Computed values

## hafnium niobium vanadium carbide (HfNbV2C4) (P2/m, No. 10), on the lattice of HfNbTi2C4
optB88-vdW results
calculated energy gap: 0.00 eV

## Ba2ZnWO6 (Fm-3m), on the r2SCAN structure
r2SCANh results
calculated energy gap: 4.26 eV

## Ni2Ge (P-62m)
DFT (r2SCAN) results
calculated energy gap: 0.00 eV

## LaAuAsO (P4/nmm, No. 129)
DFT (r2SCAN) results
calculated energy gap: 0.00 eV

## Rb2CuVSe4 (Fddd)
hybrid DFT (HSE06) results
calculated energy gap: 1.96 eV

## La2GeSi2 (Cmcm, No. 63)
DFT (r2SCAN) results
calculated energy gap: 0.00 eV

## barium manganese tantalum oxide (Ba4MnTaO8) (Cmmm, No. 65)
GW (G0W0@r2SCAN) results
calculated energy gap: 2.18 eV

## alpha-PbO2 (Pbcn, No. 60), +2.4% shear strain between [001] and [100]
hybrid DFT (HSE06) results
calculated energy gap: 0.37 eV
experimental value: unstrained PbO2 (β, P42/mnm): optical gap = 1.7 eV

## HfZr2GeO8 (Cmmm, No. 65)
hybrid DFT (HSE06) results
calculated energy gap: 4.00 eV

## Mg0.375Cu0.625WO4 (P2/c), random alloy
hybrid DFT (HSE06) results
remark: The cell didn't keep the structure that is given, since it was strained by 5%, so its values are those of a distorted form
calculated energy gap: 3.27 eV

## Sc3TiRu4 (P4/mmm)
DFT (r2SCAN) results
calculated energy gap: 0.00 eV

## calcium cadmium zinc telluride (CaCdZn2Te4) (R3m, No. 160)
r2SCAN+D3(BJ)-ATM results
calculated energy gap: 1.29 eV

## rhenium ruthenium rhodium germanide (ReRuRhGe) (F-43m, No. 216)
DFT-PBEsol results
calculated energy gap: 0.00 eV

## BaSrH2Se (Cmcm)
hybrid DFT (HSE06) results
calculated energy gap: 3.44 eV

## Mg2Pb5S5Se2 (Cm, No. 8), -1% uniaxial strain along [010]
GW (G0W0@PBEsol) results
calculated energy gap: 0.79 eV

## Gd0.5Bi0.5VO4 (I41/amd), random alloy
hybrid DFT (HSE06) results
calculated energy gap: 4.18 eV
experimental value: undoped Gd0.5Bi0.5VO4 (alloy, I41/amd): band gap = 2.6 eV (diffuse reflectance)

## La-Ni-Al compound LaNiAl (C2/m, No. 12)
hybrid DFT (HSE06) results
calculated energy gap: 0.00 eV
experimental value: LaNiAl (phase not stated): band gap = 0 eV (a metal, no gap)

## Hf-Fe-Co compound Hf5Fe4Co (P4/mmm, No. 123)
DFT (r2SCAN) results
calculated energy gap: 0.00 eV

## Zn2SiO4-V (Imma, No. 74)
hybrid DFT (HSE06) results
calculated energy gap: 4.14 eV
experimental value: Zn2SiO4 (willemite, R-3): band gap = 5.4 eV

## HgBe3S2Se2 (Pmm2, No. 25), -1.6% biaxial strain in the (001) plane
hybrid DFT (HSE06) results
calculated energy gap: 2.25 eV

## Ca-Nb-Ga compound CaNb2Ga4 (I4/mmm, No. 139)
DFT (r2SCAN) results
calculated energy gap: 0.00 eV

## Sr2Bi2O5 (Pnma)
AM05 results
calculated energy gap: 2.31 eV

## AlB31N32 (P-43m, No. 215)
DFT (r2SCAN) results
calculated energy gap: 4.87 eV

## Cs2Sb (Pnma), (010) surface, 9.5 Å film
HISS results
remark: doubtful: the gap is so narrow that the bands may be crossed or inverted
calculated energy gap: 0.13 eV

## Rb-Mg-Bi compound RbMg4Bi3 (P4/mmm, No. 123)
HSE03 results
calculated energy gap: 0.89 eV

## La-Rh-Zn compound La2Rh4Zn3 (Cmce, No. 64)
DFT (r2SCAN) results
calculated energy gap: 0.00 eV

## vanadium rhodium arsenide (VRhAs) (Pnma, No. 62)
hybrid DFT (HSE06) results
calculated energy gap: 0.25 eV

## Ga4Al2Sb3As3 (P-4m2)
DFT (LDA) results
remark: doubtful: the gap is so narrow that the bands may be crossed or inverted
calculated energy gap: 0.10 eV

## LiGe3SbTe5 (R3m, No. 160)
hybrid DFT (HSE06) results
calculated energy gap: 1.02 eV

## N2O (Pnma, No. 62)
DD-r2SCANH results
calculated energy gap: 10.88 eV

## α-Ag3VO4
hybrid DFT (HSE06) results
calculated energy gap: 2.04 eV

## ordered Rb0.5K2.5P (P3m1, No. 156), +1.5% biaxial strain in the (0001) plane
WC results
calculated energy gap: 0.15 eV